DFT results

formula, symmetry, observed, theory, result
Ti2ZnGe3, Amm2, -, r²SCAN, energy above hull (E_hull) 46 meV/atom; E_coh 4.14 eV atom⁻¹; Fermi-level density of states 0.47 per eV per atom; Sommerfeld constant without mass enhancement 6.72 mJ/(mol K²); density 6.69 g/cc
La3FeBi, R3m, -, r²SCAN+rVV10, energy above hull (E_hull) 134 meV/atom; E_coh 4.46 eV atom⁻¹; Fermi-level density of states 0.79 per eV per atom; Sommerfeld constant without mass enhancement 9.30 mJ/(mol K²); density 7.88 g/cc; formation enthalpy with spin-orbit coupling -0.407 eV atom⁻¹
Sr2EuMoO6, P21/c, -, r²SCAN, energy above hull (E_hull) 0.0 meV/atom; E_coh 5.75 eV atom⁻¹; Fermi-level density of states 0.31 per eV per atom; Sommerfeld constant without mass enhancement 7.3 mJ/(mol K²); density 6.00 g/cc
RhGaAl4, I41/amd, -, r²SCAN, energy above hull (E_hull) 21 meV/atom; E_coh 4.22 eV atom⁻¹; Fermi-level density of states 0.30 per eV per atom; Sommerfeld constant without mass enhancement 4.20 mJ/(mol K²); density 4.48 g/cc
Zr3Hg, Pm-3n, -, GGA-PBEsol, minimum optical phonon frequency ω_min at the Γ point (imaginary modes negative) 82.72 cm⁻¹; average linear CTE at room temperature 8.992 ×10⁻⁶ K⁻¹; Grüneisen parameter at room temperature 1.625; constant-pressure heat capacity at room temperature 99.36 J/(mol K); entropy at 298.15 K 152.88 J/(mol K)
ErPdSn, P-62m, -, "ab initio molecular dynamics (r²SCAN, at a learned potential's melting point)", enthalpy of fusion from ab initio molecular dynamics 81.3 kJ/mol; relative volume change upon fusion 8.4 %; volume per atom of the crystalline phase at the predicted melting temperature (DFT-MD) 22.54 Å^3/atom; DFT-MD liquid density ρL at the computed Tm 8.89 g/cc; mean atomic D_liq at the calculated Tm (ab initio MD) 1.0 10⁻⁵ cm²/s; liquid-phase Fermi-level DOS from first-principles molecular dynamics at the computed melting point 0.50 per eV and atom
GeIrSe, P2_1, -, r²SCAN, CV at 50 K 15.3 J/(mol K); CV at 100 K 42.9 J/(mol K); CV at 200 K 63.9 J/(mol K); CV at 298 K 69.6 J/(mol K); CV at 600 K 73.5 J/(mol K); CV at 1000 K 74.4 J/(mol K)
Y4Rh2CuGa, P4/mmm, -, r²SCAN, energy above hull (E_hull) 68 meV/atom; E_coh 4.90 eV atom⁻¹; Fermi-level density of states 0.60 per eV per atom; Sommerfeld constant without mass enhancement 11.28 mJ/(mol K²); density 6.91 g/cc
IrCo3Si4, R3, -, PET-OMAD-S (machine-learned potential), minimum optical phonon frequency ω_min at the Γ point (imaginary modes negative) 134.3 cm⁻¹; average linear CTE at room temperature 9.065 ×10⁻⁶ K⁻¹; linear thermal expansion coefficient perpendicular to the c axis at room temperature 9.405 ×10⁻⁶ K⁻¹; linear thermal expansion coefficient parallel to the c axis at room temperature 8.387 ×10⁻⁶ K⁻¹; Grüneisen parameter at room temperature 1.992; constant-pressure heat capacity at room temperature 175.84 J/(mol K)
Ni2S, Cmcm, -, PBEsol+DMFT, Sommerfeld constant 11.955 mJ/(mol K²)
B2 iron rhodium (FeRh), Pm-3m, -, r²SCAN, Cp(300 K) 48.4 J/(mol K); specific heat (300 K) 0.305 kJ/(kg K); electronic heat capacity 1.0 J/(mol K)
Mn3S4, Fd-3m, -, r²SCAN, energy above hull (E_hull) 31 meV/atom; E_coh 4.02 eV atom⁻¹; Fermi-level density of states 0.49 per eV per atom; Sommerfeld constant without mass enhancement 8.19 mJ/(mol K²); density 3.68 g/cc
hexagonal FeTe, P63/mmc, "FeTe (P4/nmm): Sommerfeld coefficient = 33.4 mJ/(mol K²) (with 8 to 12% excess iron, at a low temperature, from the heat capacity, on a single crystal)", PBEsol+DMFT, Sommerfeld constant 38.82 mJ/(mol K²)
Ca4Mg3Ga, P4/mmm, -, r²SCAN, energy above hull (E_hull) 52 meV/atom; E_coh 2.22 eV atom⁻¹; Fermi-level density of states 0.64 per eV per atom; Sommerfeld constant without mass enhancement 12.08 mJ/(mol K²); density 2.15 g/cc
α-barium aluminum pentafluoride (BaAlF5), -, -, r²SCAN, S_vib at 50 K 14.0 J/(mol K); S_vib at 100 K 46.9 J/(mol K); S_vib at 200 K 111.3 J/(mol K); S_vib at 298 K 163.8 J/(mol K); S_vib at 600 K 272.3 J/(mol K); S_vib at 1000 K 358.4 J/(mol K)
PtCo3Ni, R3m, -, PBEsol+DMFT, Sommerfeld constant 68.80 mJ/(mol K²)
PuIn3, Pm-3m, "density = 9.9 g/cm³ (partially ordered AuCu3 type, X-ray)", r²SCAN, energy above hull (E_hull) 0.0 meV/atom; E_coh 3.04 eV atom⁻¹; Fermi-level density of states 0.69 per eV per atom; Sommerfeld constant without mass enhancement 6.56 mJ/(mol K²); density 9.72 g/cc; formation enthalpy with spin-orbit coupling -0.416 eV atom⁻¹
UV2Se6, C2/m, -, r²SCAN+rVV10, energy above hull (E_hull) 88 meV/atom; E_coh 4.58 eV atom⁻¹; Fermi-level density of states 0.56 per eV per atom; Sommerfeld constant without mass enhancement 11.88 mJ/(mol K²); density 6.14 g/cc; formation enthalpy with spin-orbit coupling -1.034 eV atom⁻¹
TiAl8, I4/mmm, -, PBEsol+DMFT, Sommerfeld constant 13.977 mJ/(mol K²)
Ba2GaTaO6, Fm-3m, -, r²SCAN, CV at 50 K 35 J/(mol K); CV at 100 K 94 J/(mol K); CV at 200 K 168 J/(mol K); CV at 298 K 203 J/(mol K); CV at 600 K 235 J/(mol K); CV at 1000 K 244 J/(mol K)
PtRu2O6, P-3m1, -, r²SCAN, CV at 50 K 15.3 J/(mol K); CV at 100 K 51.3 J/(mol K); CV at 200 K 117.9 J/(mol K); CV at 298 K 159.3 J/(mol K); CV at 600 K 204.3 J/(mol K); CV at 1000 K 216.9 J/(mol K)
PdIrSbO6, P-31c, -, r²SCAN, energy above hull (E_hull) 98 meV/atom; E_coh 4.34 eV atom⁻¹; Fermi-level density of states 0.24 per eV per atom; Sommerfeld constant without mass enhancement 5.04 mJ/(mol K²); density 8.23 g/cc; formation enthalpy with spin-orbit coupling -0.928 eV atom⁻¹
Ta2FeCo3, R-3m, -, r²SCAN, energy above hull (E_hull) 109 meV/atom; E_coh 5.89 eV atom⁻¹; Fermi-level density of states 0.92 per eV per atom; Sommerfeld constant without mass enhancement 13.08 mJ/(mol K²); density 12.6 g/cc; formation enthalpy with spin-orbit coupling -0.105 eV atom⁻¹
Hf4PdCu, Cmmm, -, PBEsol+DMFT, Sommerfeld constant 6.348 mJ/(mol K²)